First-principles data

antifluorite Mg$_{2}$Ge in Fm$\bar{3}$m, under an applied pressure of 1.5 GPa
functional: DFT-PBEsol
mean atomic volume: 20.9 Å3/atom

Fe$_{2}$Se$_{3}$ in C2/m
functional: DFT-r2SCAN
D$_{calc}$: 4.43 g/cm3
atomization energy per atom: 3.74 eV/atom

CaPt$_{4}$Ge$_{12}$ in Im$\bar{3}$
functional: PBEsol, quasi-harmonic to first order
orientationally averaged linear TEC α at room temperature (GGA-PBEsol): 9.2 ppm/°C
average α$_{L}$ (PBEsol, 300–1000 K): 9.7 ppm/°C
thermodynamic Gruneisen parameter γ$_{th}$ from PBEsol at room temperature: 1.44
α$_{V}$ B$_{T}$ (300 K, PBEsol): 3.07 MPa/K

kesterite copper zinc germanium sulfide in I$\bar{4}$
functional: DFT-r2SCAN
shear modulus G: 38 GPa
Young modulus: 98 GPa

NpTc$_{3}$C in Pm$\bar{3}$m
functional: DFT-r2SCAN
D$_{calc}$: 12.47 g/cm3
atomization energy per atom: 6.26 eV/atom
density of states at the Fermi level: 0.601 per eV per atom

KAgF4 in I4/mcm
functional: DFT-r2SCAN
ΔE$_{f}$: -1.93 eV/atom

InOCl in Pmmn, gap: own, wavelength: 2000, thickness: 500
functional: r2SCAN+rVV10 with independent particles and r2SCAN+rVV10's gap
IPA optical dielectric constant: 3.69

NbPtGe in Pnma
functional: DFT-PBE
D$_{calc}$: 12.25 g/cm3
energy above the lowest-energy combination of other phases: -3 meV/atom
atomization energy per atom: 5.96 eV/atom
density of states at the Fermi level: 0.61 per eV per atom

B$_{2}$CSe in R3m, atomically thin sheet, 2L
functional: DFT (LDA)
calculated energy band gap: 0.47 eV

InGaAlP$_{3}$ in P3m1
functional: DFT-PBEsol
remark: doubtful
total (electronic + ionic) dielectric constant: 12.6

Mg$_{2}$AgZn$_{3}$ in P6$_{3}$/mmc
functional: DFT-r2SCAN
D$_{calc}$: 5.86 g/cm3
atomization energy per atom: 1.95 eV/atom
density of states at the Fermi level: 0.25 per eV per atom

AlSeBr in Pmn2$_{1}$
functional: r2SCAN+rVV10
ΔE$_{f}$: -1.13 eV/atom

Nb$_{4}$C$_{2}$PS$_{2}$ in R3m
functional: r2SCAN+rVV10
mean atomic volume: 14.9 Å3/atom

YBH in Cmcm
functional: r2SCAN+rVV10
D$_{calc}$: 4.59 g/cm3
energy above the lowest-energy combination of other phases: 56 meV/atom
atomization energy per atom: 5.01 eV/atom
density of states at the Fermi level: 0.39 per eV per atom

Bi$_{2}$O$_{2}$Se in C2/m
functional: r2SCAN+rVV10
D$_{calc}$: 8.75 g/cm3
energy above the lowest-energy combination of other phases: 87 meV/atom
atomization energy per atom: 3.73 eV/atom

LiTi$_{2}$S$_{4}$ in P$\bar{3}$m1
functional: vdW-DF-cx
energy barrier for interlayer sliding: 3.97 meV/Å²
energy barrier for interlayer sliding at the more resistant gap if two exist: 3.97 meV/Å²

TiBe3 in R-3m
functional: DFT-PBE
maximum local magnetic moment: 0.63 μ_B
saturation magnetisation μ_0M_s: 0.21 T
modulus of the electron spin polarization P(E$_{F}$): 26 %
energy by which FM order is favored over the best competing order: 25 meV per magnetic atom

ScInN$_{2}$ in P3m1
functional: MACE-MPA-0 (machine-learned potential)
elastic constant C$_{44}$: 42.95 GPa
Hill-averaged Poisson ratio: 0.322
polycrystalline longitudinal sound velocity: 5.760 km/s
speed of sound (shear waves, polycrystal): 2.953 km/s
elastic-constant Debye temperature T$_{D}$: 397.2 K

rock-salt NpO in Fm-3m
functional: DFT-r2SCAN
maximum local magnetic moment: 3.08 μ_B
saturation magnetisation μ_0M_s: 0.00 T
modulus of the electron spin polarization P(E$_{F}$): 0.0 %
energy by which FM order is favored over the best competing order: -69 meV per magnetic atom

Ag$_{2}$TaNbO$_{6}$ in R$\bar{3}$
functional: DFT-PBEsol
average ε$_{∞}$: 7.727
zero-frequency electronic refractive index (directional average): 2.780

FeGa$_{2}$Ge in P4$_{2}$/mnm
functional: DFT-r2SCAN
calculated energy band gap: 0.00 eV

Sc$_{2}$TlC in R$\bar{3}$m
functional: DFT-r2SCAN
D$_{calc}$: 6.83 g/cm3
atomization energy per atom: 5.07 eV/atom
density of states at the Fermi level: 0.256 per eV per atom

LiHfGe in P4/nmm, (001) face
functional: DFT-PBE
electron work function: 2.23 eV

NiCuAl$_{3}$ in P3m1
functional: SevenNet-0 (machine-learned potential)
elastic constant C$_{44}$: 29.39 GPa
Hill-averaged Poisson ratio: 0.376
polycrystalline longitudinal sound velocity: 6.064 km/s
speed of sound (shear waves, polycrystal): 2.707 km/s
elastic-constant Debye temperature T$_{D}$: 374.0 K

LaAuGe in P63mc, +0.8% uniaxial strain along [0001]
functional: DFT-r2SCAN
calculated energy band gap: 0.00 eV

Pb$_{5}$Sn$_{4}$Te$_{10}$ in R$\bar{3}$m
functional: DFT-r2SCAN
D$_{calc}$: 7.21 g/cm3
atomization energy per atom: 2.98 eV/atom
density of states at the Fermi level: 0.508 per eV per atom

SrCaSb in I4/mmm
functional: r2SCAN+rVV10
calculated energy band gap: 0.31 eV

MgPtO$_{3}$ in R$\bar{3}$
functional: DFT-r2SCAN
D$_{calc}$: 8.27 g/cm3
energy above the lowest-energy combination of other phases: 11 meV/atom
atomization energy per atom: 4.74 eV/atom

Hf$_{2}$GeO$_{6}$ in C2/c
functional: GW (G₀W₀@r2SCAN)
calculated energy band gap: 6.40 eV

HfZrSe$_{4}$ in C2/m, atomically thin sheet, 3L
functional: PBE0@PBE
remark: doubtful: the step to a band edge, which was taken from another method's bands, may not hold here
VBM depth below vacuum: 6.22 eV

TiHfO$_{4}$ in Cmmm
functional: DFT-PBEsol
D$_{calc}$: 7.087 g/cm3
mean NN distance: 1.982 angstrom
length of lattice vector a: 6.616 angstrom
length of lattice vector b: 6.665 angstrom
lattice parameter c: 3.086 angstrom
average of the 6 shortest interatomic distances from the Ti site: 1.976 angstrom
observed: TiHfO4 (Pbcn): density 7.21 g/cm³

wurtzite ZnSe
functional: DFT (LDA)
mean atomic volume: 21.4 Å3/atom
observed: volume 22.39 Å³/atom (diffraction)